Computed values

Formula; Symmetry; Case; Method; Remark; Result; observed
Pd7As; Fm-3m; -; r2SCAN; -; net magnetic moment 0.10 μB/atom; -
Cu2BaGe2O7; Pnma; -; r2SCAN; -; "mean field temperature 189 K; Curie Weiss temperature -173 K; magnon bandwidth 117 meV; fastest magnon speed 59 km/s"; -
C11H14N2O4; P21; -; HSE06; -; calculated band gap 2.89 eV; -
SnRu; Pm-3m; -; r2SCAN; doubtful: differences from other cells or methods may come from unequal k-meshes, smearings or other settings; "mean linear thermal expansion coefficient at 300 K 10.13 10⁻⁶/K; mean Grüneisen parameter at 300 K 2.408"; -
SmMoO4Cl; C2/m; neutral Cl vacancy, Cl-rich; r2SCAN; -; "unrelaxed formation energy 3.92 eV; change of net moment without 4f moments 0.8 μB"; -
AlCdIO6; P-31c; at a temperature of 600 K; r2SCAN; -; "median free path (heat carriers) 15 nm; median speed (heat carriers) 3.0 km/s; median lifetime (heat carriers) 4.7 ps"; -
AgCs2As; Cmcm; +4.5% biaxial (001) strain at constant perpendicular cell length; r²SCAN+D4; -; lowest optical phonon at the zone centre (negative if imaginary) 31.44 cm⁻¹; -
Zn20Ru2Y; Fd-3m; -; r2SCAN; -; "elastic constant (C11) 180 GPa; elastic constant (C12) 69.1 GPa; elastic constant (C44) 65.1 GPa"; -
Al5IrFe4 (110) surface; P4/mmm; 4.1 Å thin film; PBEsol; doubtful; spin polarisation near the Fermi level -45.05 %; -
AuPaCl6; P-1; -; r²SCAN+rVV10; -; electron mass (at 3° from [1−10]) 38 m_e; -
RuBa2H6 (110) surface; Fm-3m; terminated by 2 H over Ba2RuH2; r2SCAN; -; outer atoms move out from slab middle (H) -0.20 Å; -
LiC2HO4·H2O; P1; -; r2SCAN; -; calculated least direct gap 3.94 eV; -
NiFeScP2; I-4m2; -; r2SCAN; -; "interband ε2 (0.5 eV) 29; interband ε2 (0.75 eV) 26; interband ε2 (1 eV) 25; interband ε2 (1.25 eV) 26; interband ε2 (1.5 eV) 22; interband ε2 (2 eV) 16"; -
BaCu2Se2; Pnma; -1.5% biaxial strain in the (001) plane; r2SCAN; -; volume 21.3 Å³/atom; unstrained BaCu2Se2 (Pnma): volume 21.75 Å³/atom (diffraction)
Cu2SrGe; P63/mmc; -; r2SCAN; -; "width of hyperbolic range 0.00 eV; mean interband ε2 from 800 to 2500 nm 16"; -
Zr5Ge2Bi2; Cmce; -; r2SCAN; -; formation energy -0.72 eV/atom; -
Al4NAs3; Pmm2; -; HSE06; doubtful: it includes the strain energy of another functional's geometry; formation energy -0.64 eV/atom; -
CrV2Ti; Fm-3m; -; LDA; -; calculated band gap 0.00 eV; -
Ga2ZnO4; Imma; Si_{Ga}, at (0, 0.25, 0.63) on a 4e lattice site; DD-RSH-CAM; -; "transition level above valence band (+1/0) 4.84 eV; transition level below conduction band (+1/0) 0.03 eV"; -
Tl2KCsI4; P2/m; -; r²SCAN+rVV10 shifted to the HSE06 gap; -; "refractive index at long wavelengths 1.99; electronic permittivity 3.96; refractive index at 589 nm 2.08; birefringence at long wavelengths 0.021; birefringence at 589 nm 0.028; Abbe number 16"; -
ordered ZnTe0.5Se0.5; R3m; at a temperature of 300 K; r²SCAN+rVV10; -; "lattice thermal conductivity within one 100 nm grain (a) 6.3 W/(m K); lattice thermal conductivity within one 100 nm grain (b) 6.3 W/(m K); lattice thermal conductivity within one 100 nm grain (c) 5.3 W/(m K)"; -
In3RhMgBa; Pmma; -; r2SCAN; -; "elastic constant (C44) 35.3 GPa; elastic constant (C55) 21.4 GPa; elastic constant (C66) 47.5 GPa"; -
C15 ZrMo2; Fd-3m; -; r2SCAN; -; "field gradient Vzz (Zr) 0.00 ×10²¹ V/m²; field gradient Vzz (Mo) 0.80 ×10²¹ V/m²; field gradient's asymmetry (Mo) 0.00; quadrupole coupling size (Mo) 0.425 MHz; highest NQR line (Mo) 0.128 MHz"; -
AlGa2Te3; C2/m; -; HSE06+SOC; -; "undoped Seebeck coefficient (best conducting, 900 K) -333 μV/K; undoped Seebeck coefficient (second, 900 K) 578 μV/K; undoped Seebeck coefficient (third, 900 K) -874 μV/K"; -
beta-AuSe (100) surface; -; terminated by Se over 2 Au; r²SCAN+rVV10; -; outer atoms move out from slab middle (Se) 0.05 Å; -
B4 ZnO; -; Sn_{Zn}-Ag_{Zn} complex; HSE06; -; "transition level above valence band (+2/+1) 0.41 eV; transition level below conduction band (+2/+1) 2.12 eV"; -
PdAgSbTe3; Pnma; -; r²SCAN+rVV10; -; "electrons per atom (filled shells, Sb 5p) 3.0; band centre from the Fermi level (filled shells, Sb 5p) -3.61 eV; electrons per atom (filled shells, Te 5s) 1.9; band centre from the Fermi level (filled shells, Te 5s) -11.73 eV; electrons per atom (filled shells, Te 5p) 4.3; band centre from the Fermi level (filled shells, Te 5p) -3.33 eV"; -
Zn8Ag4Ca; I4/mmm; -; r2SCAN; -; formation energy -0.09 eV/atom; -
sulvanite-type Cu3VTe4; P-43m; -; r²SCAN+rVV10; -; "calculated least direct gap 1.00 eV; calculated band gap with spin-orbit coupling 0.64 eV"; -
NiTi6As2; P-62m; -; r2SCAN; -; "resistivity from phonons at 300 K (in the basal plane) 159.5 μΩ cm; resistivity from phonons at 300 K (along c) 26.71 μΩ cm; electron-phonon coupling constant λ 0.495; electrons' mean free path at 300 K 2.689 nm"; -
Ba2LiKB12Se2; Imm2; -; r2SCAN; -; formation energy -0.65 eV/atom; -
Cu3Co3Fe2; P-4m2; -2% uniaxial deformation along [110]; PET-OMat-S (machine-learned potential); -; volume 11.3 Å³/atom; -